| Formula | Symmetry | measured | Method | Vibrational entropy (50 K) [J/(mol K)] | Vibrational entropy (100 K) [J/(mol K)] | Vibrational entropy (200 K) [J/(mol K)] | Vibrational entropy (298 K) [J/(mol K)] | Vibrational entropy (600 K) [J/(mol K)] | Vibrational entropy (1000 K) [J/(mol K)] |
|---|---|---|---|---|---|---|---|---|---|
| orthorhombic CuTa$_2$O$_6$ | - | - | r²SCAN | 12.6 | 44.1 | 115.2 | 177.3 | 311.4 | 420.3 |
| SrAu$_2$Al$_2$ | P4/nmm | - | r²SCAN | 33.5 | 81.0 | 150.0 | 196.0 | 281.0 | 344.0 |
| Cu2ZnSiTeS3 | Cm | - | r²SCAN | 29.6 | 85.6 | 180.0 | 248.0 | 380.0 | 480.0 |
| Zn2Sn3O8 | C2/m | - | r²SCAN | 17 | 62 | 161 | 248 | 443 | 601 |
| ThCr2Si2-type BaNi$_2$As$_2$ | - | - | r²SCAN | 29.5 | 77.0 | 147.5 | 193.5 | 278.5 | 342.0 |
| maricite-type AgMnVO$_4$ | - | - | r2SCAN+U | 19.6 | 56.0 | 122.5 | 173.6 | 279.3 | 364.7 |
| In$_2$S | P31m | - | r2SCAN+rVV10 | 30.9 | 67.2 | 113.7 | 142.5 | 194.1 | 232.2 |
| SC16 CuCl | - | CuCl (F-43m): standard entropy 86.2 J/(mol K) (298 K) | r²SCAN | 11.0 | 29.6 | 57.8 | 76.2 | 110.2 | 135.6 |
| MnPt | P4/mmm | - | r²SCAN | 6.4 | 23.0 | 50.4 | 68.8 | 102.6 | 127.8 |
| Lu$_2$O$_3$ | R$\bar{3}$c | Lu2O3 (Ia-3): standard entropy 110 J/(mol K) (298.15 K, evaluated compilation) | r²SCAN | 9.5 | 32.0 | 77.0 | 114.5 | 192.0 | 253.5 |
| Ba5Y8Zn4O21 | I4/m | - | r²SCAN | 65 | 243 | 612 | 908 | 1512 | 1980 |
| Mn$_4$P$_6$N$_{12}$S | I$\bar{4}$3m | - | r²SCAN | 14 | 64 | 193 | 313 | 607 | 869 |